Computed values

1. Heusler Ni2MnSn (space group Fm-3m): BEEF-vdW, with its ensemble's spread E_form -0.20 eV per atom; vs experimental value: formation enthalpy = -118.8 kJ/mol, or -0.3078 eV/atom (298 K, direct reaction calorimetry)
2. orthorhombic CrVC (space group Fdd2): r²SCAN E_form -0.27 eV per atom
3. monoclinic InNaCs2I4 (space group P2/m): r²SCAN E_form -1.47 eV per atom
4. tetragonal ZnYbN (space group P4/nmm): r²SCAN E_form -1.06 eV per atom
5. ScRu2Ge2 (space group I4/mmm): r²SCAN E_form -0.54 eV per atom
6. rhombohedral AlHf2C (space group R3m): SevenNet-0 (machine-learned potential) E_form -0.71 eV per atom
7. Sr3Fe2PbO9 (space group P-3m1): GGA-PBEsol (remark: doubtful: it relaxed to a cell whose proportions differ from the given one's by over 8%) E_form -1.92 eV per atom
8. orthorhombic CdV2O6 (cadmium metavanadate) (space group Amm2): GGA-PBEsol E_form -1.99 eV per atom
9. monoclinic PtPd3Fe (space group Cm): GGA-PBEsol E_form -0.08 eV per atom
10. orthorhombic PtCaSiO5 (space group P212121): r²SCAN E_form -2.19 eV per atom
11. monoclinic ZnCdMg2O4 (space group Cm): BLYP+D3 E_form -2.19 eV per atom
12. monoclinic CuP4I (space group P21): r²SCAN E_form -0.13 eV per atom
13. rhombohedral RuAg6Cl12 (space group R-3): r²SCAN+rVV10 E_form -0.69 eV per atom
14. barite (barium sulfate): r²SCAN E_form -2.45 eV per atom; vs experimental value: formation enthalpy = -1473.2 kJ/mol (298 K)
15. rhombohedral ordered Ba0.5Sr0.5Zn (space group R3m): DFT-LDA E_form -0.16 eV per atom
16. monoclinic AcNO5H2 (space group P21): r²SCAN+rVV10 E_form -1.69 eV per atom
17. Bi3O4Cl (space group C2/c): GGA-PBE E_form -1.23 eV per atom
18. trigonal VTa3Hf2C6 (space group P3m1): HSE E_form -0.81 eV per atom
19. Pb5Bi2O2 (space group P4/mmm): SCAN E_form -0.44 eV per atom
20. tetragonal Ag9Cr2Ti (space group P4/mmm): AM05 (remark: doubtful: it includes the strain energy of another functional's geometry) E_form 0.29 eV per atom
21. rhombohedral Mg2B (space group R-3m): r²SCAN E_form -0.07 eV per atom
22. Sr2MnPt4Sb3 (space group P-4m2): r²SCAN E_form -0.86 eV per atom
23. cubic Cr2GeS4 (space group Fd-3m): r²SCAN E_form -0.75 eV per atom
24. double perovskite MgBa2TeO6: r²SCAN E_form -2.52 eV per atom